Calculated properties

Crystal; Symmetry; System; Functional; Remark; Result; lab value
hcp hafnium; P63/mmc; at 6 GPa; GGA-PBEsol; -; volume 20.5 Å^3/atom; Hf (P63/mmc) at ambient pressure: volume 22.35 Å³/atom (diffraction)
Gd6PdGaAl; Immm; -; r²SCAN; -; volume 27.2 Å^3/atom; -
Be3WN4; Pmn21; -; DD-r²SCANH with spin-orbit coupling; -; bandgap difference (lowest direct − fundamental, DD-r2SCANH) 0.31 eV; -
Li8SeO3; Pm-3m; -; GGA-PBE; -; "transverse sound velocity vt of the polycrystalline aggregate 3.496 km/s; θD from the mean sound velocity 528.0 K"; -
tungsten disulfide; P63/mmc; atomically thin sheet, 1 layer; vdW-DF; -; surface electron affinity χ 4.29 eV; WS2 (R3m): surface electron affinity 3.62 eV (film, 1 layer, inverse photoemission with UPS)
(100)-oriented InGa2As3 surface; I-4m2; 4.2 Å film; GGA-PBE; -; "mean nearest-neighbour (NN) spacing 2.478 angstrom; extent of the slab's atomic coordinates along the surface normal 3.611 angstrom; shortest interatomic distance d_min 2.436 angstrom"; -
rubidium germanium bromide; R3m; -; r²SCAN+rVV10 with independent particles and HSE06's gap, where absorption reaches 1 per μm; -; absorption onset (α = 1 μm⁻¹) 1.36 eV; -
CoThI5Br; P21; -; r²SCAN+U; -; "largest site-resolved magnetic moment 2.59 μ_B; magnetization 0.00 T; ferromagnetic stabilization energy relative to the lowest competing magnetic order -1 meV per magnetic atom"; -
molybdenum tetraboride; Immm; -; GGA-PBE; doubtful: it includes the strain energy of another functional's geometry; E_f -0.16 eV per atom; -
K2PdP2; Cmcm; -; HSE; -; E_f -0.62 eV per atom; -
Y3Ni13B2; P6/mmm; -; GGA-PBE; -; total magnetic moment per atom 0.08 μB/atom; Y3Ni13B2 (phase not stated): saturation moment per atom 0.0139 μB (5 K, in 5 T, weak ferromagnetism)
hcp magnesium; -; +1.5% biaxial strain in the (10-10) plane; PET-OMAD-S (machine-learned potential); -; "strain energy per atom 2.010 meV/atom; average in-plane stress (σxx + σyy)/2 (tensile > 0) 0.945 GPa"; -
Sr3AsN; Pnma; -; r²SCAN; -; E_f -1.10 eV per atom; -
antimonyl iodide; P4/nmm; -; r²SCAN+rVV10; -; "crystal density 6.35 g/cm^3; cohesion energy 3.28 eV per atom"; -
TmIrPt; Imma; -; GGA-PBE; -; "crystal density 16.96 g/cm^3; DOS(EF) 0.76 per eV per atom"; -
Pt3Ni2; P-3m1; -; r²SCAN; -; N(E) within ~0.2 eV of EF 1.743 states/eV per atom; -
CaCdSi; P63/mmc; -; r²SCAN; -; total magnetic moment per atom 0.00 μB/atom; -
PtAuZn2; P4/mmm; -; r²SCAN; -; calculated electronic band gap 0.00 eV; -
CdBrF; Pmmn; -; r²SCAN+D4; -; E_f -1.73 eV per atom; -
SrPd2As2; P4/mmm; -; PET-MAD, harmonic (on a structure that the potential relaxed and DFT didn't); -; "minimum optical mode frequency at Γ from a machine-learning force field (MLFF, imaginary modes negative) 86 1/cm; ML-potential frequency of the top Gamma-point phonon excluding the LO shift 206 1/cm; MLIP-predicted frequency of the softest cell-doubling mode (negative for an unstable mode) 42 1/cm; frequency of the most unstable phonon mode with a machine-learned interatomic potential (negative, or 0 if all modes are stable) 0 1/cm; upper limit of the phonon spectrum predicted by an ML potential 211 1/cm; average phonon frequency from a machine-learning interatomic potential 117 1/cm"; -
W2ReOsB2; Fmm2; -; r²SCAN; -; "shear modulus 172 GPa; elastic modulus 447 GPa"; -
Cs2NaInBr6; Fm-3m; -; HSE; -; calculated electronic band gap 3.06 eV; -
orthorhombic GeS; Pnma; sheet, 4 layers; LDA; -; energy of cleavage 0.58 J/m²; -
Li4Fe6O11; C2/m; -; r²SCAN; -; calculated direct band gap 1.45 eV; -
B2 LaMg; Pm-3m; -; GGA-PBEsol; -; "N(E) within ~0.2 eV of EF 1.006 states/eV per atom; average Fermi velocity 3.628 10⁵ m/s; Drude plasma energy ħω_p averaged over directions 3.820 eV; mean ρ0 × λ over crystal directions 14.32 10⁻¹⁶ Ω m²"; -
WP2; Cmc21; -; GGA-PBE; -; calculated electronic band gap 0.00 eV; band gap 0 eV (a metal, no gap)
Ni2GaSi3; P-4m2; -; GGA-PBEsol; -; intrinsic resistivity at 300 K 7.0 uOhm cm; -
Li2SrGeS4; I-42m; +1.6% biaxial strain in the (001) plane, other dimensions held; GLLB-SC; -; reciprocal of the direction-averaged inverse hole effective mass 0.841 m₀; -
potassium ferrite; Pna21; transition: Néel; r²SCAN+U+rVV10 fit to orders, mean field; -; molecular-field Néel point (fit to ordered spin states) 1269 K; -
CaTlPbBi; Pmmm; -; r²SCAN+rVV10; -; E_f -0.44 eV per atom; -
Ba2ZrSnO6; P4/mmm; +1.2% biaxial strain in the (001) plane; r²SCAN; -; average electron effective mass 0.32 m₀; -
Ba2La2Mn4O11; I4/mmm; -; r²SCAN+U; -; calculated electronic band gap 0.17 eV; -